Computed values

crystal & symmetry & case & experimental value & method & remark & formation energy [eV per atom] \\
\hline
C$_7$H$_4$Br$_2$O & P2$_1$, #4 & - & - & rVV10 & - & -0.19 \\
Hf$_2$Zr$_2$CN$_3$ & Pmm2, #25 & - & - & HSE06 & doubtful: it includes the strain energy of another functional's geometry & -1.67 \\
Hf2Rh3Sn2 & R3m & - & - & r2SCAN & - & -0.84 \\
Be2SSe & I-42d & - & - & LDA & - & -1.01 \\
Y$_2$Cu$_3$AuGe$_4$ & P$\bar{4}$m2, #115 & - & - & r2SCAN & - & -0.50 \\
Ba$_2$AuP & Fm$\bar{3}$m, #225 & - & - & PET-OMat-S (machine-learned potential) & - & -0.88 \\
MnNi5Si & P4/mmm & - & - & r2SCAN & - & -0.23 \\
Sc0.5Y0.5Ge & Cmcm & random alloy & - & r2SCAN & - & -0.91 \\
Y$_3$Ge$_5$ & Fdd2, #43 & - & - & r2SCAN & - & -0.78 \\
AlPO$_4$ & Ima2, #46 & - & AlPO4 (phase not stated): formation enthalpy -1733.8 kJ/mol (single crystal, 298 K) & r2SCAN & - & -2.84 \\
Nb$_3$Au & Cmmm, #65 & - & - & r2SCAN & - & -0.11 \\
Cu7Au & P-6m2 & - & - & PBEsol+D3(BJ) & doubtful: it includes the strain energy of another functional's geometry & 0.03 \\
SrB$_2$S$_3$O$_{13}$ & Pnma, #62 & - & - & r2SCAN & - & -1.98 \\
WReS$_4$ & P$\bar{3}$m1, #164 & - & - & rev-vdW-DF2 & - & -0.68 \\
VSi$_2$ & Fm$\bar{3}$m, #225 & - & VSi2 (P6422): formation enthalpy -112.4 kJ/mol (powder, high-temperature calorimetry) & r2SCAN & - & 0.27 \\
Cs3CrSe4 & Aem2 & - & - & r2SCAN+rVV10 & - & -1.04 \\
Li4Sr3As2P2 & Immm & - & - & r2SCAN & - & -1.12 \\
Pd2SSe & P-4m2 & - & - & PBEsol & - & -0.33 \\
Sc6Co5Ni & Cmmm & - & - & r2SCAN & - & -0.33 \\
Bi$_2$MnSnO$_6$ & R3, #146 & - & - & r2SCAN+U & - & -1.66 \\
K2CuNbS4 & Fddd & - & - & vdW-DF-cx & - & -1.09 \\
Ti$_4$Ni$_{15}$Ga & P4/mmm, #123 & - & - & r2SCAN & - & -0.43 \\
NiAuIn & F$\bar{4}$3m, #216 & - & - & MS2 & - & -0.02 \\
CaCu$_5$As$_4$ & P$\bar{3}$m1, #164 & - & - & PET-MAD-S 1.6 (machine-learned potential) & - & -0.19 \\